Simulation summary

r²SCAN gives ordered In0.25Ga0.25Al0.5N (R3m, rhombohedral) an a of 3.216 Å, a unit cell dimension c of 31.86 Å, a density ρ of 5.142 g cm⁻³ and a mean nearest-neighbour (NN) spacing of 1.923 Å.

PBEsol gives MoCo2Cu (I4/mmm, tetragonal) an a of 3.672 Å, a unit cell dimension c of 6.822 Å, a density ρ of 10.02 g cm⁻³ and a mean nearest-neighbour (NN) spacing of 2.506 Å.

When ZrMnP (Pnma) is measured, a = 6.417, b = 3.652, c = 7.506 Å (orthorhombic TiNiSi-type, single crystal, 293 K, Pnma setting, single-crystal X-ray diffraction, on the paper's own axes). PBEsol gives ZrMnP (Pnma) an a of 6.368 Å, a b-axis length of 3.601 Å, a unit cell dimension c of 7.398 Å, a density ρ of 6.937 g cm⁻³, a mean nearest-neighbour (NN) spacing of 2.443 Å and a smallest interatomic separation of 2.341 Å.

HSE06 gives ordered AgBS1.5Se0.5 (C2, monoclinic) an a of 10.12 Å, a b-axis length of 5.478 Å, a unit cell dimension c of 5.677 Å, a density ρ of 5.101 g cm⁻³, a mean nearest-neighbour (NN) spacing of 2.108 Å and an angle between the a and c axes of the conventional cell of 121.4 °.

PBEsol gives a Bi-for-Te substitution (Bi_Te) in Cu4MnTe4 (I-42m, tetragonal) (1-in-16 replacement) an a of 5.837 Å, a unit cell dimension c of 11.85 Å, a mean dopant–neighbour distance over the 5 closest atoms of 2.650 Å and a ΔV/V (per-atom volumes) of 0.310 %.

r²SCAN gives Ba2CN2BrI (Cm, monoclinic) an a of 10.40 Å, a b-axis length of 4.714 Å, a unit cell dimension c of 8.408 Å, a density ρ of 4.220 g cm⁻³, a mean nearest-neighbour (NN) spacing of 2.293 Å and an angle between the a and c axes of the conventional cell of 95.42 °.

r²SCAN predicts that LaTi2Rh2 (I4/mmm) has an a of 4.301 Å and a unit cell dimension c of 10.78 Å.

In the lab, TbScO3 (Pnma) shows a = 5.454, b = 5.723, c = 7.915 Å (orthorhombic perovskite, single crystal, Pbnm setting, on the paper's own axes). r²SCAN gives orthorhombic perovskite TbScO3 an a of 5.721 Å and a b-axis length of 7.916 Å.

r²SCAN gives Y2ScZr3N6 (C2/m, monoclinic) an a of 5.701 Å, a b-axis length of 9.876 Å, a unit cell dimension c of 5.737 Å, a density ρ of 6.325 g cm⁻³, a mean nearest-neighbour (NN) spacing of 2.294 Å and an angle between the a and c axes of the conventional cell of 109.3 °.

r²SCAN predicts that a Tl-for-In substitution (Tl_In) in hexagonal YInO3 (P6_3cm, hexagonal) (1-in-6 replacement) has an a of 6.319 Å, a unit cell dimension c of 12.28 Å, a mean dopant–neighbour distance over the 5 closest atoms of 2.197 Å and a ΔV/V (per-atom volumes) of 1.030 %.

r²SCAN gives Pt2Pd3 (I4/mmm, tetragonal) an a of 2.769 Å, a unit cell dimension c of 19.60 Å, a density ρ of 15.68 g cm⁻³, a mean nearest-neighbour (NN) spacing of 2.767 Å, a minimum first-shell coordination distance d_min of Pd of 2.765 Å and a distance from Pd to its farthest first-shell neighbor of 2.773 Å.

r2SCAN+D3(BJ) predicts that C12H12S4 (P2_1/c, monoclinic) has an a of 6.277 Å, a b-axis length of 14.01 Å, a unit cell dimension c of 12.79 Å, a density ρ of 1.684 g cm⁻³, a mean nearest-neighbour (NN) spacing of 1.238 Å and an angle between the a and c axes of the conventional cell of 94.25 °.

PBEsol gives Pt2Au (I4/mmm, tetragonal) an a of 2.801 Å, a unit cell dimension c of 11.97 Å, a density ρ of 20.75 g cm⁻³, a mean nearest-neighbour (NN) spacing of 2.769 Å and a smallest interatomic separation of 2.753 Å.

In the lab, Mn3Ga (P63/mmc) shows a = 5.4, c = 4.35 Å (hexagonal DO19). In the lab, Mn3Ga (tetragonal, I4/mmm) shows a density of 7184 kg/m³ (300 K, from X-ray cell). r²SCAN predicts that hexagonal Mn3Ga has an a of 5.472 Å, a unit cell dimension c of 4.438 Å, a density ρ of 6.767 g cm⁻³, a mean nearest-neighbour (NN) spacing of 2.709 Å and a minimum pair distance r_min around Ga sites of 2.714 Å.

r²SCAN gives Bi substituting for Hg in K2HgSnSe4 (I-42m) (1 in 4) an a of 8.077 Å, a unit cell dimension c of 7.207 Å, a mean dopant–neighbour distance over the 4 closest atoms of 2.884 Å and a ΔV/V (per-atom volumes) of 1.095 %.

As measured, Ti (P6/mmm) has a = 4.625, c = 2.813 Å (ω, hP2, metastable, decompressed). As measured, Ti (phase not stated) has a density of 4.51 g/cm³ (one of several solid forms). r²SCAN gives Ti (P6/mmm) an a of 4.570 Å, a unit cell dimension c of 2.825 Å, a density ρ of 4.667 g cm⁻³, a mean nearest-neighbour (NN) spacing of 2.701 Å and an avg. distance from Ti to its 11 NNs of 2.898 Å.

HSE06+D3 gives Ta2Se5 (Pmmn, orthorhombic) (ε_biax = -3% in the (001) plane) an a of 4.587 Å, a b-axis length of 14.68 Å, a unit cell dimension c of 6.660 Å, a density ρ of 5.603 g cm⁻³, a mean nearest-neighbour (NN) spacing of 2.368 Å and a minimum first-shell coordination distance d_min of Ta of 2.248 Å.

Measurements on LuAg2 (I4/mmm) find a = 3.628, c = 9.113 Å (MoSi2 type). r2SCAN+D3 gives LuAg2 (I4/mmm, tetragonal) an a of 3.605 Å and a unit cell dimension c of 9.062 Å.

r²SCAN predicts that Ir7Ga (Fm-3m) has an a of 7.683 Å.

r²SCAN predicts that Sc3BiN (R-3m, rhombohedral) (remark: doubtful: the k-mesh, or the interpolation on it, may be too coarse) has an a of 6.344 Å and a unit cell dimension c of 7.778 Å.

r²SCAN predicts that HfNbNiSi2 (C2/m, monoclinic) has an a of 9.488 Å, a b-axis length of 3.820 Å and a unit cell dimension c of 9.281 Å.

In experiments on Li2PbGeS4 (I-42m), a = 6.522, c = 7.76 Å. r²SCAN gives Li2PbGeS4 (I-42m, tetragonal) an a of 6.529 Å.

r²SCAN predicts that GaAlS2Se (Cm, monoclinic) has an a of 12.43 Å, a b-axis length of 3.752 Å, a unit cell dimension c of 5.479 Å, a density ρ of 3.441 g cm⁻³, a mean nearest-neighbour (NN) spacing of 2.263 Å and an avg. distance from S to its 2 NNs of 2.256 Å.

rev-vdW-DF2 predicts that MnIr3O8 (R-3m, rhombohedral) (uniaxial [11-20] strain of -1%) has an a of 6.169 Å, a unit cell dimension c of 12.87 Å, a density ρ of 8.983 g cm⁻³, a mean nearest-neighbour (NN) spacing of 1.976 Å, a minimum first-shell coordination distance d_min of Ir of 2.004 Å and a distance from Ir to its farthest first-shell neighbor of 2.028 Å.

r²SCAN gives YPd5Si (P4/mmm) an a of 4.011 Å, a unit cell dimension c of 7.097 Å, a density ρ of 9.441 g cm⁻³ and a mean nearest-neighbour (NN) spacing of 2.561 Å.

r²SCAN predicts that SrMg6Sn2 (P4/mmm, tetragonal) has an a of 4.640 Å and a unit cell dimension c of 10.77 Å.

r²SCAN gives ordered In0.8Ga0.2P0.4Sb0.6 (R3m, rhombohedral) (ε_biax = +1% in the (0001) plane) an a of 4.435 Å, a unit cell dimension c of 53.62 Å, a density ρ of 5.215 g cm⁻³, a mean nearest-neighbour (NN) spacing of 2.633 Å, a minimum first-shell coordination distance d_min of Sb of 2.699 Å and a distance from Sb to its farthest first-shell neighbor of 2.840 Å.

r2SCAN+D3 predicts that RbBa2P5O15 (Pc, monoclinic) has an a of 8.664 Å, a b-axis length of 7.289 Å, a unit cell dimension c of 13.835 Å and a lattice angle β of 128.42 °.

r2SCAN+D3(BJ) gives C4H6As10 (P2_1/c, monoclinic) (at 2 GPa) an a of 3.940 Å, a b-axis length of 15.07 Å, a unit cell dimension c of 10.30 Å, a density ρ of 4.365 g cm⁻³, a mean nearest-neighbour (NN) spacing of 1.695 Å and a minimum first-shell coordination distance d_min of As of 1.510 Å.

PBEsol predicts that a Fe-for-Co substitution (Fe_Co) in CoB (I4_1/amd, tetragonal) (1-in-16 replacement) has an a of 2.915 Å, a unit cell dimension c of 14.33 Å, a mean dopant–neighbour distance over the 7 closest atoms of 2.112 Å and a ΔV/V (per-atom volumes) of 0.175 %.

r²SCAN predicts that CaPdGa (P21/c) (+3% biaxial strain in the (100) plane) has an a of 5.794 Å, a b-axis length of 5.971 Å, a unit cell dimension c of 8.168 Å, a density ρ of 5.607 g cm⁻³, a mean nearest-neighbour (NN) spacing of 2.660 Å and a minimum first-shell coordination distance d_min of Ga of 2.483 Å.

r2SCAN+D3(BJ) gives ordered MoS1.5Se0.5 (Pm, monoclinic) an a of 5.544 Å, a b-axis length of 3.204 Å, a unit cell dimension c of 6.512 Å, a density ρ of 5.493 g cm⁻³, a mean nearest-neighbour (NN) spacing of 2.420 Å and an angle between the a and c axes of the conventional cell of 106.4 °.